DFT results

According to r²SCAN, SrZn5 (#216) has a lowest optical phonon at the zone centre (negative if imaginary) of 55.28 cm⁻¹.
At the r²SCAN level, (NH4)3Al2(PO4)3 (#15) shows an electrons per atom (filled shells, N 2p) of 4.2, a band centre from the valence band top (filled shells, N 2p) of -7.10 eV, an electrons per atom (filled shells, H 1s) of 0.5, a band centre from the valence band top (filled shells, H 1s) of -7.20 eV, an electrons per atom (filled shells, Al 3p) of 0.7 and a band centre from the valence band top (filled shells, Al 3p) of -5.02 eV.
At the r²SCAN level, the (100) face of SrIrIn5 (#123) (terminated by a half-occupied layer of In, with SrIrIn2 beneath) shows a surface energy of 0.84 J/m2.
At the r2SCAN+U+rVV10 level, InSnVCl6 (#149) shows an energy above hull of 137 meV/atom, a density of 3.16 g/cm³ and a formation energy with spin-orbit coupling of -1.201 eV/atom.
At the r²SCAN level, ScRe2 (P63/mmc) shows a formation energy of -0.38 eV/atom.
At the r²SCAN level, NiScIO6 (#163) shows a sizes of spin moments (with spin-orbit coupling, Ni) of 1.70 μB.
At the revPBE0 level, CsPbBr3 (#63) ([100] axis strained uniaxially by -2%) shows a calculated band gap of 4.53 eV.
At the revPBE level, distorted-rutile NbO2 (#88) shows a lattice constant a of 13.865 Å and a lattice constant c of 6.066 Å. As measured, NbO2 (I41/a) has a = 13.698, c = 5.976 Å (diffraction).
According to r2SCAN+SOC, C13H14O5 (P21) has a valence spin splitting of 0.00 meV and a conduction spin splitting of 0.00 meV.
According to rev-vdW-DF2, TiPtO4 (#12) has a hole mass (harmonic mean over directions) of 1.832 m_e, a median energy of the optical transitions of 5.108 eV and an energy relative to the Imm2 structure of 160.8 meV/atom.
At the r²SCAN level, CrNi6Au (#123) shows a magnetisation of 0.32 T and a spin polarisation at Fermi level of -38 %.
According to LDA, YB6 (#221) has a density of states within about 0.4 eV of the Fermi level of 0.122 states/eV per atom.
According to r²SCAN, SrEu2(AsO4)2 (#166) has an energy above hull of 52 meV/atom, a cohesive energy of 5.14 eV/atom and a density of 6.18 g/cm³.
According to r2SCAN+SOC, NaBaPtH3 (#194) has a r2SCAN gap with the coupling of 1.37 eV.
At the r²SCAN level, ScTi2Fe9 (#166) shows a quadrupole coupling size (Ti) of 2.33 MHz and a highest NQR line (Ti) of 0.499 MHz.
According to r2SCAN with HSE06 band edges, Sn on the Bi site (SnBi) in Ba2BiSbO6 (#12) has a transition level above valence band (+1/-1) of 2.21 eV and a transition level below conduction band (+1/-1) of 0.60 eV.
According to r²SCAN, SrYGa (#63) has an electrons per atom (filled shells, Y 4d) of 2.0, a band centre from the Fermi level (filled shells, Y 4d) of -1.45 eV, an electrons per atom (filled shells, Ga 4s) of 1.2, a band centre from the Fermi level (filled shells, Ga 4s) of -6.12 eV, an electrons per atom (filled shells, Ga 4p) of 2.5 and a band centre from the Fermi level (filled shells, Ga 4p) of -1.88 eV.
At the r2SCAN+U level, SrAg2MnV2O8 (#15) shows a bulk modulus of 58 GPa.
According to r²SCAN, S 2p core electrons in In3S4 (#227) (reference: 2H-TaS2, in space group 194) has a binding energy from the Fermi level of 162.10 eV, a binding energy shift of 1.29 eV, an initial state part of the shift of 1.54 eV and a screening part of the shift of -0.25 eV.
At the TM level, Ta2NbSnS8 (#25) shows a density of states within about 0.4 eV of the Fermi level of 0.492 states/eV per atom.
According to HSE06, PaRhSbH (#156) has a calculated band gap of 0.55 eV.
At the r²SCAN level, VIr3Ga2 (#123) shows a resistivity times mean free path along worst axis of 16.8 ×10⁻¹⁶ Ω m².
According to BLYP, Ti2Mn2Ir2GaSi (#21) (magnetic configuration: parallel) has a net magnetic moment of 0.09 μB/atom.
At the r²SCAN level, Rh2PtZn3 (P4/mmm) shows a calculated band gap of 0.00 eV.